Calculated properties

When FeAlSi [I4mm] is calculated with DFT-r2SCAN, the net magnetic moment is 0.0 μB/atom.
We ran r²SCAN+SOC on Ag2Te (silver telluride) [P2_12_12_1] (remark: The undoped crystal's own electrons and holes change the coefficient by 10 μV/K or more up to 10²⁰ per cm³ at 300 K, up to 10²⁰ at 600 K and up to 10²⁰ at 900 K, and the second set's often at heavier doping and lower temperature too. Those values, of which some even have their sign reversed, hang on the overlap, and on giving electrons and holes the same relaxation time. r2SCAN can close a real gap. HSE06 gives these bands no gap) and found that its undoped conductivity over relaxation time (c, 300 K) is 3.9 ×10¹⁸ per Ω m s, its undoped conductivity over relaxation time (c, 600 K) is 4.5 ×10¹⁸ per Ω m s and its undoped conductivity over relaxation time (c, 900 K) is 5.5 ×10¹⁸ per Ω m s.
When Sr3As2 (strontium arsenide) [Pnma] (calculated at 300 K) is calculated with r²SCAN+rVV10, the median free path (heat carriers) is 13 nm, the median speed (heat carriers) is 2.0 km/s and the median lifetime (heat carriers) is 6.1 ps.
When Ba2MnS4 [Pnma] is calculated with r²SCAN+rVV10, the states at the Fermi level per eV per atom of its element (Ba 5d) is 0.054, the states at the Fermi level per eV per atom of its element (Mn 3d) is 0.58 and the states at the Fermi level per eV per atom of its element (S 3p) is 0.24.
We ran r²SCAN+rVV10 on CuPO3 [Pbcm] and found that its theoretical least direct gap is 2.00 eV.
When Fe4RuIr5 [P4/mmm] is calculated with DFT-r2SCAN, the net magnetic moment is 0.0 μB/atom.
We ran DFT-r2SCAN on La4Cu3O4S4 [I-42m] and found that its wavelength (dip in reflectance) is 620 nm and its reflectance (dip in reflectance) is 16 %.
When the Sr2Sn(001) (Pnma)/ZnS(100) (F-43m) interface is calculated with r²SCAN+rVV10, the work of separation is 1.38 J/m², the shortest distance across is 2.53 Å and the interface dipole is -1.74 eV.
When EuMn2P2 [P-3m1] is calculated with DFT-PBEsol, the density is 6.588 g/cm³, the mean distance to the nearest neighbour is 2.367 Å, the lattice constant a is 3.744 Å, the lattice constant c is 6.723 Å and the mean distance from the Eu site to its 6 nearest neighbours is 2.876 Å.
We ran DFT-r2SCAN on Mg14ZrSn [Amm2] and found that its formation energy is 0.0 eV/atom.
When amorphous Hf0.7Ta0.3O2.15 on 4H-SiC is calculated with r²SCAN with hybrid band edges (remark: a learned potential made the glass), the hole barrier is 2.064 eV.
We ran HSE06+D3(BJ) on YHgNS [R-3m] and found that its theoretical band gap is 0.8 eV.
We ran r²SCAN+U+rVV10 on CsNaVCl6 [C2] and found that its mean electron effective mass is 9.60 m_e.
When CoGaAlO4 [P4122] is calculated with r²SCAN+U shifted to the HSE06 gap, the refractive index at long wavelengths is 1.85, the electronic permittivity is 3.43, the refractive index at 589 nm is 1.88, the birefringence at long wavelengths is 0.000, the birefringence at 589 nm is 0.000 and the Abbe number is 45.
We ran DFT-r2SCAN on HfZrSi [Fmmm] and found that its nearest neighbours (Si–Si) is 2.62 Å, its nearest neighbours (Hf–Si) is 2.80 Å and its nearest neighbours (Zr–Si) is 2.82 Å.
We ran r²SCAN+U on rutile chromium dioxide and found that its nearest neighbours (Cr–O) is 1.89 Å.
When MgNb2Ir3(110) [P4/mmm] (8.3 Å slab) is calculated with DFT-PBEsol, the surface energy is 2.6 J/m2.
When InBiCl6 [P312] is calculated with rVV10, the lowest optical phonon at the zone centre (negative if imaginary) is 29.76 cm⁻¹.
When the point defect Be_{i} in wurtzite beryllium selenide is calculated with DD-RSH-CAM (remark: further charges may be stable), the transition level above valence band (-2/-3) is 4.57 eV and the transition level below conduction band (-2/-3) is 0.00 eV.
When Zr4AuGeC2 [P-6m2] is calculated with DFT-r2SCAN, the interband ε2 (0.5 eV) is 78, the interband ε2 (0.75 eV) is 46, the interband ε2 (1 eV) is 43, the interband ε2 (1.25 eV) is 24, the interband ε2 (1.5 eV) is 15 and the interband ε2 (2 eV) is 14.
We ran r²SCAN+rVV10 on aluminum yttrium silicon boron oxide glass (Y/(Al+Y+Si+B) = 0.24, Si/(Al+Y+Si+B) = 0.17, B/(Al+Y+Si+B) = 0.05) (remark: a learned potential made the glass; this method failed its lab check; its conductivities tend to be low) and found that its Allen-Feldman thermal conductivity (600 K) is 1.18 W/(m K).
Measurements on ZnO (P63mc) find a highest zone-centre phonon of 552 cm⁻¹ (the silent B1 mode, at 10 K, by inelastic neutron scattering, on a single crystal). When B4 zinc oxide is calculated with DFT-r2SCAN (remark: without LO-TO splitting), the highest zone-center phonon frequency is 543 cm-1.
When MgRu2O6 [P4_2/mnm] is calculated with PBEsol+U, the static dielectric constant is 27.
When the Ti(10-11) (P6_3/mmc)/BeTe(110) (F-43m) interface is calculated with r²SCAN+rVV10 (remark: this method failed a lab check: work of separation), the work of separation is 1.96 J/m².
When a MoSe2/WS2 heterobilayer is calculated with r²SCAN+rVV10 with HSE06 band edges (remark: this method failed a lab check: barrier for holes), the hole barrier from the lower sheet into the upper is -0.224 eV.
When MgCd5Se6 [R3] is calculated with DFT-r2SCAN, the static dielectric constant is 9.
We ran DFT-r2SCAN on Sr2NbN3 [C2/c] and found that its hole mass (at 40° from a) is 1.4 m_e, its hole mass (at 40° from the normal to the ab plane) is 3.9 m_e and its hole mass (along b) is 5.3 m_e.
We ran DFT-r2SCAN on tetragonal spinel copper chromite(001) (terminated by half a layer of Cu, with Cr2O4 beneath, from the bulk band edges) and found that its surface electron affinity is 4.6 eV.
We ran DFT-r2SCAN on SnGeSi [P-3m1] (+1.5% equibiaxial strain in (0001)) and found that its density of states within about 0.2 eV of the Fermi level is 0.031 states/eV per atom, its energy relative to the unstrained cell is 4.980 meV/atom and its mean in-plane stress, positive in tension is 2.123 GPa.
We ran DFT-r2SCAN on NbP2 (niobium diphosphide) [Cmc2_1] and found that its net magnetic moment is 0.0 μB/atom.
When La8CoAu2 [C2/m] is calculated with DFT-r2SCAN, the volume is 30 Å³/atom.
When FeC6H2O4N2·2H2O [P-1] is calculated with r²SCAN+rVV10, the Neel temperature is 24 K, the mean field temperature is 51 K, the Curie Weiss temperature is -43 K, the magnon bandwidth is 7.0 meV, the fastest magnon speed is 6.3 km/s and the slowest magnon speed is 1.2 km/s.